spinel MgRh2O4 in Fd-3m, temperature: 300
functional: r²SCAN
proportion of heat-carrying phonon scattering due to four-phonon interactions in an r2SCAN BTE calculation at room temperature: 3 %
mean free path above which phonons carry half of the heat at room temperature (Boltzmann transport, r²SCAN): 206.0 nm

Y2RuTe2 in I-42d
functional: r²SCAN+rVV10
atomic volume: 25.8 Å^3/atom

Fe2V2O7 in P-1
functional: r²SCAN
net magnetization: 0.73 μ_B/atom

O6TiU2 in #13
functional: r²SCAN
density: 9.07 g/cc
energy of cohesion: 7.17 eV per atom

sulvanite Cu3NbTe4 in #215
functional: r²SCAN
density: 6.22 g/cc
energy relative to competing phases: -108 meV atom⁻¹
energy of cohesion: 3.76 eV per atom

CuPtSn2 in #164
functional: phonons alone in PBEsol, at 300 K
electron mean free path at room temperature: 12.4 nm

B3LiRh6Si in #187
functional: linear response in PBEsol
EPC constant λ: 0.49

Cl3HS3Zr2 in #8
functional: r²SCAN
net magnetization: 0.00 μ_B/atom

Sb2O3 (antimony sesquioxide) in #67
functional: GGA-PBE
atomic volume: 26.9 Å^3/atom
experiment: Sb2O3 (Fd-3m): volume 17.17 Å³/atom (diffraction)

O2PdRb2 in #71
functional: GGA-PBEsol
density: 5.88 g/cc

NNiSbU in #129
functional: r²SCAN+rVV10
calculated energy band gap: 0.00 eV

B2CoFe5 in #12
functional: r²SCAN
atomic volume: 10.0 Å^3/atom

LiO6OsW in #146
functional: r²SCAN+rVV10
density: 8.06 g/cc
energy relative to competing phases: 47 meV atom⁻¹
energy of cohesion: 5.83 eV per atom

AgAlAs2Cs2 in #72
functional: r²SCAN
atomic volume: 29.6 Å^3/atom

β-NaFeO2-type zinc germanium dinitride
functional: r²SCAN
net magnetization: 0.00 μ_B/atom

Zn2SeTe in P-4m2
functional: GGA-PBEsol
lowest ω_opt(Γ) (< 0 if imaginary): 56.75 1/cm
isotropic average of the lattice thermal conductivity tensor at room temperature: 12.55 W/m-K
lattice thermal conductivity κ⊥ (normal to c) at room temperature: 12.90 W/m-K
average κL at room temperature (isotopically pure): 13.02 W/m-K

GeLuZr in #139
functional: anisotropic Eliashberg theory in PBEsol
Tc (aniso. Eliashberg): 3.1 K

ScAl3O3N2 in R3m
functional: GGA-PBE
formation energy per atom: -2.39 eV per atom

B2 CuPd in #221, -1.2% (001) biaxial strain
functional: GGA-PBEsol
ρλ figure of merit for c-axis transport: 8.378 10⁻¹⁶ Ω m²
total energy per atom referenced to zero strain: 1.075 meV atom⁻¹
mean biaxial stress (tension positive): -0.938 GPa

alpha-caustic soda, compare: structure
functional: GGA-PBEsol
PBEsol band gap: 2.99 eV

HfOS (hafnium oxysulfide) in #166
functional: HSE06
calculated smallest valence-to-conduction band separation at the same k-point: 3.79 eV

Na2Se (disodium selenide) in #189
functional: r²SCAN
formation energy per atom: -1.23 eV per atom
experiment: Na2Se (Fm-3m): formation enthalpy -343 kJ/mol (reaction calorimetry in liquid ammonia)

O4Ti3 in #139
functional: r²SCAN
net magnetization: 0.00 μ_B/atom

Cu4KLa in #191
functional: GGA-PBE
atomic volume: 23.6 Å^3/atom